First-principles data

## LiAg (R-3m)
the learned potential PET-MAD, at its own relaxed structure and not DFT's results
volume in a learned potential, at its own relaxed structure: 16.05 Å³ per atom
formation energy in a learned potential, at its own relaxed structures: -0.131 eV per atom
energy above rivals in a learned potential, at its own relaxed structures: 40 meV per atom
measured: LiAg (Pm-3m): volume = 15.90 Å³/atom (diffraction)

## LaO6Ta2 (Cmmm)
the learned potential PET-MAD, at its own relaxed structure and not DFT's results
volume in a learned potential, at its own relaxed structure: 13.84 Å³ per atom
formation energy in a learned potential, at its own relaxed structures: -3.272 eV per atom
energy above rivals in a learned potential, at its own relaxed structures: 54 meV per atom

## CsMgSbSe3 (Cmcm)
the learned potential PET-MAD, at its own relaxed structure and not DFT's results
volume in a learned potential, at its own relaxed structure: 34.08 Å³ per atom
formation energy in a learned potential, at its own relaxed structures: -0.900 eV per atom
energy above rivals in a learned potential, at its own relaxed structures: 161 meV per atom

## RuTi2Zr (P4/mmm)
the learned potential PET-MAD, at its own relaxed structure and not DFT's results
volume in a learned potential, at its own relaxed structure: 17.46 Å³ per atom
formation energy in a learned potential, at its own relaxed structures: -0.421 eV per atom
energy above rivals in a learned potential, at its own relaxed structures: 35 meV per atom

## O13V4W (Pmm2)
the learned potential PET-OMATPES, at its own relaxed structure and not DFT's results
volume in a learned potential, at its own relaxed structure: 12.72 Å³ per atom
formation energy in a learned potential, at its own relaxed structures: -2.344 eV per atom
energy above rivals in a learned potential, at its own relaxed structures: 13 meV per atom

## BO2Pd (R-3m)
the learned potential PET-MAD, at its own relaxed structure and not DFT's results
volume in a learned potential, at its own relaxed structure: 8.33 Å³ per atom
formation energy in a learned potential, at its own relaxed structures: -1.028 eV per atom
energy above rivals in a learned potential, at its own relaxed structures: 721 meV per atom

## Hf6Pt8Rh8Si7 (Fm-3m)
the learned potential PET-MAD, at its own relaxed structure and not DFT's results
volume in a learned potential, at its own relaxed structure: 15.13 Å³ per atom
formation energy in a learned potential, at its own relaxed structures: -1.033 eV per atom
energy above rivals in a learned potential, at its own relaxed structures: 36 meV per atom

## NNbS (Pmmn)
the learned potential PET-MAD, at its own relaxed structure and not DFT's results
volume in a learned potential, at its own relaxed structure: 18.33 Å³ per atom
formation energy in a learned potential, at its own relaxed structures: -1.040 eV per atom
energy above rivals in a learned potential, at its own relaxed structures: 43 meV per atom

## KLaMgSb2 (P2_1/m)
the learned potential PET-MAD, at its own relaxed structure and not DFT's results
volume in a learned potential, at its own relaxed structure: 33.68 Å³ per atom
formation energy in a learned potential, at its own relaxed structures: -0.892 eV per atom
energy above rivals in a learned potential, at its own relaxed structures: 168 meV per atom

## BaNbF7 (Amm2)
the learned potential PET-MAD, at its own relaxed structure and not DFT's results
volume in a learned potential, at its own relaxed structure: 14.37 Å³ per atom
formation energy in a learned potential, at its own relaxed structures: -3.725 eV per atom
energy above rivals in a learned potential, at its own relaxed structures: 37 meV per atom

## NTh2Y (P-3m1)
the learned potential PET-MAD, at its own relaxed structure and not DFT's results
volume in a learned potential, at its own relaxed structure: 25.52 Å³ per atom
formation energy in a learned potential, at its own relaxed structures: -0.696 eV per atom
energy above rivals in a learned potential, at its own relaxed structures: 294 meV per atom

## europium borate (P2_1)
the learned potential PET-OMATPES, at its own relaxed structure and not DFT's results
volume in a learned potential, at its own relaxed structure: 11.05 Å³ per atom
formation energy in a learned potential, at its own relaxed structures: -2.953 eV per atom
energy above rivals in a learned potential, at its own relaxed structures: 83 meV per atom
measured: EuBO3 (P-1): volume = 11.64 Å³/atom (diffraction)

## Ba2CuHfO5 (P4/mmm)
the learned potential PET-MAD, at its own relaxed structure and not DFT's results
volume in a learned potential, at its own relaxed structure: 15.00 Å³ per atom
formation energy in a learned potential, at its own relaxed structures: -2.781 eV per atom
energy above rivals in a learned potential, at its own relaxed structures: 87 meV per atom

## HfI8Nb (P1)
the learned potential PET-MAD, at its own relaxed structure and not DFT's results
volume in a learned potential, at its own relaxed structure: 39.45 Å³ per atom
formation energy in a learned potential, at its own relaxed structures: -0.780 eV per atom
energy above rivals in a learned potential, at its own relaxed structures: 39 meV per atom